Computed values

crystal; symmetry; case; functional; result; experimental value
HfO2: the (−111) surface of monoclinic HfO2 with 5 F and 1 H added, and 2 O removed, structure 73be28; -; -; PBEsol; E − E_initial -1.82 eV; -
LuPt2Si; Pnma, No. 62; -; r²SCAN; formation enthalpy -1.2 eV/atom; -
Heusler AlMnPd2; Fm-3m, No. 225; -; r²SCAN; cell volume per atom 15 Å³ per atom; -
ThMg2; Fd-3m; -; linear response in PBEsol; electron-phonon interaction constant λ 0.62; -
Mo2O8Re; C2/m, No. 12; -; r2SCAN+rVV10; "maximum local moment m_max 0.99 μB; magnetization 0.00 T; energy change from FM to the most stable non-FM ordering -183.9 meV per magnetic atom"; -
Ba2GeMn4P3; P4mm, No. 99; -; r²SCAN; "maximum local moment m_max 3.71 μB; magnetization 0.00 T; absolute spin polarisation at the Fermi level 0.0 %; energy change from FM to the most stable non-FM ordering -336 meV per magnetic atom"; -
Ga3U; Pm-3m, No. 221; -; r²SCAN; "maximum local moment m_max 2.22 μB; magnetization 0.00 T; absolute spin polarisation at the Fermi level 0.0 %; energy change from FM to the most stable non-FM ordering -108 meV per magnetic atom"; ordered moment = 0.74 μB (for U, neutron diffraction)
TlTaN2; R-3m; -; r2SCAN+rVV10; cell volume per atom 14 Å³ per atom; -
AsGePa; P4/nmm, No. 129; -; r²SCAN; formation enthalpy -0.9 eV/atom; -
BaCl5K2Li; I4/mcm, No. 140; -; PBE; magnetization M 0.0 μ_B/atom; -
FeHIr3Mn4; P4/mmm, No. 123; -; r²SCAN; magnetization M 0.3 μ_B/atom; -
cubic dimagnesium silicide; -; -; LAK; cell volume per atom 21 Å³ per atom; volume = 21.22 Å³/atom (diffraction)
HfTcZr; Cmcm, No. 63; -; r²SCAN; magnetization M 0.0 μ_B/atom; -
potassium bromoplatinite; P4/mmm, No. 123; +1% biaxial strain in the (001) plane; PBEsol; calculated energy band gap 1.4 eV; -
AgGeLi3; P63/mmc, No. 194; -; r2SCAN+rVV10; cell volume per atom 17 Å³ per atom; -
Ba3Ti3O6(BO3)2; P-62m; -; r²SCAN; cell volume per atom 13 Å³ per atom; volume = 13.03 Å³/atom (diffraction)
rock-salt BaTe; Fm-3m; -; LDA; cell volume per atom 41 Å³ per atom; volume = 42.62 Å³/atom (diffraction)
CHf2O; P-3m1, No. 164; -; r²SCAN; "DOS near EF (about ±0.2 eV) 0.229 states/eV per atom; average vF 3.694 10⁵ m/s; Hill shear modulus 127.3 GPa; E_VRH 320.1 GPa; elastic modulus C11 454.2 GPa; elastic modulus C12 114.2 GPa"; -
Ag2CaCl4; Cmmm, No. 65; -; HSE06; calculated lowest direct bandgap 2.91 eV; -
Rb3Mn2As2Cl; I4mm; -; r2SCAN+rVV10; "maximum local moment m_max 4.10 μB; magnetization 0.00 T; energy change from FM to the most stable non-FM ordering -332.2 meV per magnetic atom"; -
orthorhombic CaNbO3; -; wavelength: 633, thickness: 10; r2SCAN, from the optical spectrum; ωp,intra 3.66 eV; -
H6MgO6Sn; R3, No. 146; -; r2SCAN+U+rVV10; formation enthalpy -1.6 eV/atom; -
Co3GeMnTi; P3m1, No. 156; -; phonons alone in PBEsol, with the spins held in order, at 300 K; "phonon contribution to the electrical resistivity at 300 K 42.41 μΩ·cm; phonon-limited electron MFP at 300 K 5.6 nm"; -
BrITl2; R-3m, No. 166; -; r2SCAN+rVV10; calculated energy band gap 2.3 eV; -